- LaAl₂Ge₂ (space group #164), +2% uniaxial strain along [0001]: PBE volume 23 Å3/atom [experimental value: unstrained LaAl2Ge2 (P-3m1): volume 22.43 Å³/atom (diffraction)]
- KNaSeO3 (space group P63): PBE volume 17 Å3/atom
- CuP2O6 (space group C2/c): r2SCAN volume 11 Å3/atom
- MgGeN2 (space group R3m), +0.75% biaxial strain in the (0001) plane: optB88-vdW volume 13 Å3/atom
- α-GeTe (space group R3m), at 4.5 GPa: PET-OMAD-S (machine-learned potential) (remark: doubtful) volume 24 Å3/atom [experimental value: GeTe (Fm-3m) at ambient pressure: volume 27.16 Å³/atom (diffraction)]
- BaZn₂Sn₂ (space group #129): r2SCAN volume 26 Å3/atom [experimental value: volume 24.92 Å³/atom (diffraction)]
- Hg2MoO4 (space group P2/c): r2SCAN+U+rVV10 volume 19 Å3/atom
- LiSr2IO6 (space group Fm-3m): PBE volume 13 Å3/atom
- epsilon-TiH2 (space group I4/mmm): PBEsol volume 7 Å3/atom [experimental value: volume 7.25 Å³/atom (diffraction)]
- Cu2TeSe (space group P4mm): r2SCAN+rVV10 volume 21 Å3/atom
- Ag3Au5S4 (space group P1): r2SCAN+rVV10 volume 21 Å3/atom
- K₂Ag₂SiS₄ (space group #72): r2SCAN+rVV10 volume 25 Å3/atom
- Ti3As (space group Pm-3n): PBE volume 16 Å3/atom
- ordered Sc₀.₅Ga₀.₅N (space group #156): PET-OMat-S (machine-learned potential) volume 13 Å3/atom
- ZnPdCl4 (space group C2/c): r2SCAN volume 25 Å3/atom
- SnVCl8 (space group P2/m): r2SCAN+U+rVV10 volume 25 Å3/atom
- SnHSI (space group #12): optB86b-vdW volume 25 Å3/atom
- ordered K₀.₅Na₀.₅BaF₃ (space group #11): r2SCAN volume 19 Å3/atom
- PbCdSe₂ (space group #160): rev-vdW-DF2 volume 30 Å3/atom
- marcasite-type RuP2 (space group Pnnm): r2SCAN+rVV10 volume 14 Å3/atom [experimental value: volume 14.42 Å³/atom (diffraction)]
- BaAu2As4 (space group Fddd): r2SCAN volume 27 Å3/atom
- YCoIn₅ (space group #123): r2SCAN volume 22 Å3/atom
- Ba₂ZnF₆ (space group #139): r2SCAN volume 15 Å3/atom
- rock-salt BaTe (space group Fm-3m): revPBE volume 45 Å3/atom [experimental value: volume 42.62 Å³/atom (diffraction)]